First-principles data

r2SCAN+rVV10 gives tetragonal Sr$_2$TiO$_4$(001)/cubic BaO(100) a work of separation of 1.41 J/m², a shortest distance across of 2.57 Å and an interface dipole of 0.04 eV.
r²SCAN gives Sr$_2$Pd$_4$AgSb$_3$ (P-4m2) a states at Fermi level with spin-orbit coupling of 0.45 per eV per atom.
r2SCAN with HSE06 band edges gives a palladium-on-bismuth antisite defect in roterbärite (BiCuPdSe$_3$) (remark: further charges may be stable) a transition level above valence band (0/-1) of 0.84 eV and a transition level below conduction band (0/-1) of 0.16 eV.
r²SCAN gives BaLu$_2$O$_4$ (Fd-3m) a calculated smallest direct gap of 3.706 eV.
r²SCAN predicts that MnGa$_2$Se$_2$S$_2$ (C2) has a shear modulus of 23.0 GPa, a Young's modulus of 58.3 GPa, a Poisson ratio of 0.27, a density of 4.20 g/cm³, a hydrostatic bulk modulus of 41.9 GPa and a universal anisotropy index of 1.0.
r²SCAN gives MgCoNi (Imma) a shear modulus of 62.7 GPa, a Young's modulus of 162 GPa, a Poisson ratio of 0.29, a density of 5.96 g/cm³, a hydrostatic bulk modulus of 128 GPa and a universal anisotropy index of 0.31.
r2SCAN+U and HSE06 predicts that α-MnF$_4$ has an electronic permittivity of 2.71, an ionic permittivity of 2.50, a refractive index of 1.65, a birefringence of 0.094, a reflectance below the gap of 0.059 and an electronic polarisability of 5.21 Å³ per formula unit.
r²SCAN gives Pd$_5$Pt$_2$Ga$_3$ (C2/m) a nearest neighbours (Pd–Ga) of 2.54 Å and a nearest neighbours (Pt–Ga) of 2.55 Å.
r2SCAN+U predicts that MgVO$_3$ (Cmcm) (at T = 300 K) has a lattice thermal conductivity (a) of 14 W/(m K), a lattice thermal conductivity (b) of 10 W/(m K) and a lattice thermal conductivity (c) of 14 W/(m K).
GGA-PBEsol gives paramontroseite VO$_2$ (uniaxially strained by +2% along [001]) a volume of 10.5 Å³ per atom. Experimentally, unstrained VO2 (Pnma) has a volume of 11.21 Å³/atom (diffraction).
HSEsol predicts that BaEuTi$_2$O$_5$ (I4mm) has a calculated band gap of 0.00 eV.
r2SCAN+U+rVV10 gives CsTl$_2$MoBr$_6$ (P2$_1$/c) a field gradient Vzz (Cs) of -6.85 ×10²¹ V/m², a field gradient's asymmetry (Cs) of 0.88, a quadrupole coupling size (Cs) of 0.568 MHz, a highest NQR line (Cs) of 0.112 MHz, a field gradient Vzz (Tl) of 4.21 ×10²¹ V/m² and a field gradient's asymmetry (Tl) of 0.77.
DFT-LDA predicts that SnPt$_3$S$_8$ (P2/m) has a mean electron effective mass of 0.47 electron masses.
r2SCAN+rVV10 gives ordered Ba$_{0.25}$Ca$_{0.75}$Br$_2$ (R-3m) a mean Bader basin volume (Ba) of 27.6 Å³, a mean Bader basin volume (Ca) of 14.1 Å³ and a mean Bader basin volume (Br) of 41.7 Å³.
r²SCAN gives Fe3Co4 (R3m) a shear modulus of 104 GPa, a Young's modulus of 265 GPa, a Poisson ratio of 0.28, a density of 8.45 g/cm³, a hydrostatic bulk modulus of 197 GPa and a universal anisotropy index of 0.88.
r²SCAN predicts that MoO2 (Pnma) has a formation energy of -2.10 eV per atom. In the lab, MoO2 (P21/c) shows a formation enthalpy of -587.9 kJ/mol (298 K, Kubaschewski thermochemical tables).